Computed values

crystal, symmetry, case, observed, functional, volume [Å³/atom]
Ru3Zn, I4/mmm, -, -, HSE, 13
RbCdAlBr6, P312, -, -, PET-OMAD-S (machine-learned potential), 34
MnFeSi8, No. 65, -, -, SevenNet-0 (machine-learned potential), 14
zinc-blende ScN, No. 216, -, ScN (Fm-3m): volume 10.94 Å³/atom (diffraction), GGA-PBEsol, 14
Rb2KNaCu2P2, Pm, -, -, GGA-PBEsol, 26
luzonite-type In3GaAs4, No. 215, -, -, r2SCAN+rVV10, 27
KAlS3, No. 36, -, -, GGA-PBEsol, 23
CaPd6As4, P-6m2, -, -, r²SCAN, 17
CSe2, No. 62, at 2 GPa, -, HSE06+D3, 26
Li2Sr5Ca10Si4S18, No. 156, -, -, r2SCAN+rVV10, 23
Zn2HfO4, P4322, -, -, r²SCAN, 12
LiMnAlF6, No. 163, -, -, r2SCAN+U, 11
B2 CoFe, No. 221, -, volume 11.66 Å³/atom (diffraction), MEAM (force field), 12
WB2, No. 59, -, WB2 (P6/mmm): volume 8.03 Å³/atom (diffraction), r²SCAN, 10
Tl2Pb2Se3, R-3m, -, -, r2SCAN+rVV10, 30
CuGeB6, No. 64, -, -, r²SCAN, 9
CsYS2, No. 166, -, -, GGA-PBEsol, 28
Ti2Rh3Ir3, No. 47, -, -, r²SCAN, 14
V2Fe2Co, No. 63, -, -, r²SCAN, 12
C5H3ClN2O2, No. 1, at 4 GPa, "C5H3ClN2O2 (P1) at ambient pressure: volume 11.50 Å³/atom (100 K, diffraction)", SevenNet-0+D3(BJ) (machine-learned potential), 9
Co5Zn2AlB2, No. 127, -, -, r²SCAN, 10
TiPd2Cd, P4/mmm, -, -, GGA-PBEsol, 16
CuAs2O4, P42/mbc, +0.75% biaxial strain in the (110) plane, unstrained CuAs2O4 (P42/mbc): volume 14.69 Å³/atom (diffraction), rev-vdW-DF2, 15
B2PSb, P-4m2, -, -, r2SCAN+D4, 14